## C2 N1 Ta1 Zr2 in P-3m1, #164
SevenNet-l3i5 (machine-learned potential) results
B<sub>0</sub>: 253 GPa

## magnesium indium selenide in I-4, #82
a fit to the RPA's screening (on r2SCAN's bands) results
screening parameter: 1.16 Å⁻¹

## HfTiNi in Fmmm
r2SCAN meta-GGA results
cell volume per atom: 16.2 Å^3/atom

## Ir1 Ru2 S3 Sb3 in Pc, #7
GGA-PBE results
crystal density: 8.23 g/cc
decomposition energy ΔE<sub>d</sub> (compound minus competing phases): 35 meV per atom
cohesive energy: 4.65 eV atom⁻¹

## Mo2RhPt in P4mm
GGA-PBEsol results
lowest zone-centre optic mode frequency (negative when imaginary): 79.81 cm-1
basal-plane ρ<sub>e</sub>-ph at 300 K: 10.39 μΩ-cm
phonon-limited electrical resistivity ρ<sub>c</sub> at 300 K: 21.49 μΩ-cm
λ<sub>ep</sub>: 0.474
electronic mean free path ℓ at 300 K: 9.137 nm

## sodium metaantimonate in Fddd, #70
HSE06 hybrid DFT results
cell volume per atom: 13.1 Å^3/atom
measured: NaSbO3 (R-3): volume 12.92 Å³/atom (diffraction)

## Lu10Mn12CuC18 in I-43m, double counting: fixed, kelvin: 600
PBEsol+DMFT at 600 K with a fixed double counting results
share of the density of states projected onto magnetic ions at the poorer gap edge in dynamical mean-field theory (0 if there is no gap or a wide band sets it): 0.0 %
mean long-time local moment on manganese in dynamical mean-field theory: 0.3 Bohr magnetons

## Ca1 Cl6 K2 V1 in P2<sub>1</sub>/c, #14
GGA-PBE results
maximum local magnetic moment: 2.44 Bohr magnetons
magnetization: 0.00 T
energy by which FM order is favored over the best competing order: -1 meV per magnetic atom

## palladium(IV) oxide in Pnnm, #58, temperature: 600, doping: 21
r2SCAN with spin-orbit coupling results
peak thermoelectric power factor (PF) for electrons at 600 K with a constant relaxation time of 10 fs: 65.6 μW/(cm K²)
maximum n-type power factor along the best axis at 600 K (τ = 10 fs): 78.4 μW/(cm K²)
conductivity mass for p-type doping of 10²¹ cm⁻³ at 600 K: 2.57 m₀
p-type PF_max (600 K, τ = 10 fs): 72.7 μW/(cm K²)
(S²σ)_max for hole doping along the highest-PF axis (CRTA, τ = 10 fs, T = 600 K): 111.1 μW/(cm K²)

## layered lithium cobalt dioxide, +0.75% isotropic strain within the (0001) plane
RPBE results
cell volume per atom: 8.6 Å^3/atom
measured: unstrained LiCoO2 (R-3m): volume 8.06 Å³/atom (diffraction)

## Cu1 Eu2 Li1 Sb2 in Pmmn, #59
r2SCAN meta-GGA results
calculated energy gap: 0.00 eV

## fcc nickel
MACE-MPA-0 (machine-learned potential) results
cell volume per atom: 10.9 Å^3/atom
measured: volume 10.94 Å³/atom (293 K, diffraction)